Calculated properties

Calculations on ZrTiGe2O8 in Immm with rigid-ion Morse (force field) yield an average volume per atom of 10.5 Å^3/atom. With DFT-PBEsol, we obtain for LaVMnP2 in I-4m2 (using the SrVMnP2 cell parameters) (remark: doubtful) a net magnetic moment μ of 0.25 μB per atom. Calculations on Ca3P2 in P-3m1 with r²SCAN+rVV10 shifted to the HSE06 gap yield a n_⊥c (λ = 589 nm) of 2.99 and a n (E ∥ c, λ = 589 nm) of 3.05. Calculations on cubic PbZrO3 in Pm-3m with DFT (r2SCAN) yield an average QTAIM charge of Pb of 1.40 e, an average QTAIM charge of Zr of 2.68 e and an average QTAIM charge of O of -1.36 e. With DFT (LDA), we obtain for Lu substituting for Sn (LuSn) in fluorite-type PtSn2 (sublattice concentration 1/16) (remark: doubtful: it includes the strain energy of another functional's geometry) a substitution energy of -1.74 eV. With LAK, we obtain for Pb3Bi2S6 in Cmcm (remark: it relaxed far from the starting structure) an average volume per atom of 28.1 Å^3/atom. Experimentally, it has a volume of 25.89 Å³/atom (diffraction). Calculations on HoNiSb in F-43m with DFT (r2SCAN) yield an incompressibility of 102 GPa. Calculations on double perovskite Sr2YSbO6 (010) (film thickness 5.9 Å) with rev-vdW-DF2 (remark: doubtful: it includes the strain energy of another functional's geometry) yield a surface energy of 1.37 J/m².